PbBaF6 (P1, triclinic) by r2SCAN+rVV10 => crystallographic density Dx 6.34 g/cm^3, formation energy with respect to competing phases 29 meV/atom, cohesive energy of the solid 4.31 eV/atom
ordered Sn0.5Ge0.5S0.5Se0.5 (R3m, rhombohedral), +3% (0001) biaxial strain by PBEsol => lattice parameter along the a axis 4.098 Å, c 19.25 Å, crystallographic density Dx 5.379 g/cm^3, mean NN distance 2.770 Å, minimum distance from Sn to its nearest neighbors 2.789 Å, distance from tin to the furthest atom in its first coordination sphere 3.061 Å
Rh4GdB4 (P4_2/nmc, tetragonal) by r²SCAN => largest site-resolved magnetic moment 7.03 μ_B, saturation magnetization 0.80 T, spin polarization ratio at the Fermi energy (absolute value) 1 %, lowest energy among non-FM spin configurations, referenced to FM 1 meV per magnetic atom
HgRbF3 (P2_1, monoclinic) by r²SCAN => heat of formation -2.09 eV/atom
antiperovskite AlSc3C by PBEsol => crystallographic density Dx 3.229 g/cm^3, mean NN distance 2.421 Å, lattice parameter along the a axis 4.471 Å, mean distance between the aluminum site and the 12 closest atoms 3.162 Å; vs experiment: a = 4.48 Å (powder)
CrB-type NiB, +3% biaxial (001) strain at constant perpendicular cell length by PBEsol => electrical resistivity at 300 K 12.8 μΩ-cm; vs experiment: unstrained NiB (Cmcm): resistivity 50 μΩ cm (295 K)
Ba2TeCl3 (I4/mmm, tetragonal) by r2SCAN with spin-orbit coupling => r2SCAN spin splitting at the valence band maximum 0.000 meV, r2SCAN-calculated Rashba SOC parameter α of the VB edge 0.00 eV Å, CBM spin splitting (r2SCAN) 0.000 meV, Rashba parameter at the conduction band minimum (r2SCAN) 0.00 eV Å, ΔE_valley (VBM, r2SCAN) 0.000 meV
Bi2Rh6Cs3As4 (I4/mmm, tetragonal) by r²SCAN => atomic volume 25.8 A^3/atom
MgTe-based alloy (ZnTe fraction: 15%, dopant: Na, doping level: 10^16/cm³, growth temp.: 1000 °C, anion share: 1) by VASP (PBEsol with hybrid band edges) => supersaturation of the dopant -1.00 eV
Li2Fe3O5 (P-1) by r²SCAN => net magnetization 0.90 μB per atom
SiNCl (Pca2_1, orthorhombic) by r2SCAN+D4 => atomic volume 17.5 A^3/atom
beta-Ag2Te (P2_1/c, monoclinic) by PBEsol => crystallographic density Dx 8.71 g/cm^3, density of states at the Fermi level 0.05 per eV per atom; vs experiment: density 8.5 g/cm³ (hessite)
In4MgLi (I4/mcm, tetragonal) by r²SCAN => crystallographic density Dx 5.78 g/cm^3, cohesive energy of the solid 2.26 eV/atom, density of states at the Fermi level 0.422 per eV per atom
WReS3Se (P3m1, trigonal) by vdW-DF-cx => total DOS at the Fermi energy 0.380 states/eV per atom, largest on-site spin moment 0.435 μ_B
3C-SiC (F-43m, cubic), +2% (110) biaxial strain by GFN1-xTB (tight binding) => CBM effective mass 0.44 m₀; vs experiment: unstrained SiC (zincblende, F-43m): electron mass 0.31 m_e
cubic BAs (F-43m), +1% biaxial strain in the (001) plane by LDA (VWN) => calculated minimum direct energy gap 3.075 eV; vs experiment: unstrained BAs (F-43m): smallest direct gap 4.12 eV (298 K, ellipsometry)
TiGe2O6 (R3, rhombohedral) by r2SCAN+rVV10 => crystallographic density Dx 5.16 g/cm^3, formation energy with respect to competing phases 137 meV/atom, cohesive energy of the solid 5.61 eV/atom
L12 Ni3Ge (Pm-3m), at 4 GPa by SevenNet-0 (machine-learned potential) => atomic volume 11.1 A^3/atom
CoNbO4 (I41md) by r²SCAN => heat of formation -2.17 eV/atom
ordered Cd0.5Hg0.5BeTe2 (P3m1, trigonal) by PBE => hole effective mass (harmonic mean over directions) 0.237 m₀
Ag3RbS2 (P-3m1, trigonal) by DD-r2SCANH with spin-orbit coupling => calculated band gap 3.19 eV
TiPBr (P3m1, trigonal), free-standing 2D crystal, number of layers: 3 by rVV10 => cleaving energy 0.45 J m-2
rock-salt ZrN (Fm-3m) by PBEsol => electronic density of states near the Fermi level (within about 0.2 eV) 0.324 states/eV per atom, mean magnitude of the group velocity on the Fermi surface 10.43 10⁵ m/s, direction-averaged ωp 8.938 eV, directionally averaged resistivity–mean free path product 6.546 10⁻¹⁶ Ω m²; vs experiment: ZrN (Fm-3m): plasma energy 8.08 eV (film, Drude-Lorentz fit to a published dielectric function)
Ni2YB2 (I4/mmm, tetragonal) by r²SCAN => bulk modulus K 128 GPa